First-principles data

compound  space group  case  measured  functional  remark  result
Ca1 F2  Fm-3m, No. 225  -  -  DFT (PBE)  -  lowest ω_opt(Γ) (< 0 if imaginary) 258.9 cm⁻¹
C2 Cs1 Lu1 O6  R-3m, No. 166  -  -  HSE06 hybrid DFT  -  static εr 6.9
löllingite (FeAs₂)  -  -  -  DFT (PBEsol)  without LO-TO splitting  highest phonon wavenumber at q = 0 (without LO–TO splitting) 342 cm⁻¹
Ga1 Mn1 O5 Sr2  P4/mmm, No. 123  double counting: following, kelvin: 600  -  PBEsol+DMFT at 600 K  -  magnetic-ion character at the poorer band edge in DMFT, set to 0 if gapless or if a wide band determines the gap 50 %; mean long-time local moment on manganese in dynamical mean-field theory 3.9 μB
zinc-blende InP  F-43m  +2% uniaxial strain along [111]  unstrained InP (F-43m): volume 25.41 Å³/atom (diffraction)  PET-OMat-S+D3(BJ) (machine-learned potential)  -  V/N 25.8 Å³ per atom
Ti  P6/mmm, No. 191  at 6 GPa  -  PET-OMAD-S (machine-learned potential)  without LO-TO splitting  highest phonon wavenumber at q = 0 (without LO–TO splitting) 217 cm⁻¹
C1 Fe7 Mn1  I4mm, No. 107  -  -  r2SCAN meta-GGA  -  calculated density 7.45 g cm⁻³; cohesive energy 4.75 eV atom⁻¹; DOS at EF 0.676 per eV per atom
Mo1 Ta1  Pm-3m, No. 221  -  -  PET-OMAD-S (machine-learned potential)  -  vt (polycrystal) 1.943 km/s; elastic Debye temperature θD 257.7 K
Cs1 O6 V1 W1  C2, No. 5  -  -  r2SCAN meta-GGA  without LO-TO splitting  highest phonon wavenumber at q = 0 (without LO–TO splitting) 972 cm⁻¹
ScTiFe3Ge  P63mc  double counting: fixed, kelvin: 600  -  PBEsol+DMFT at 600 K with a fixed double counting, paramagnetic  -  band gap of the paramagnetic state from DMFT 0.0 eV; mass renormalisation factor within DMFT 2.7; coefficient of the T-linear electronic heat capacity per formula unit in DMFT 117.9 mJ/(mol K²); largest persistent on-site moment along one axis in the paramagnetic DMFT solution 1.1 μB; largest unscreened (instantaneous) local moment along one axis within DMFT 2.05 μB
Pd4 Se1  P-42₁c, No. 114  -  density 10.74 g/cm³ (pycnometry)  r2SCAN meta-GGA  -  calculated density 10.60 g cm⁻³; signed distance to the hull of all other phases (positive above) -8 meV/atom; cohesive energy 3.96 eV atom⁻¹; DOS at EF 0.45 per eV per atom
Zr2InH  I4/mcm  -  -  r2SCAN meta-GGA  -  net magnetization 0.00 μB/atom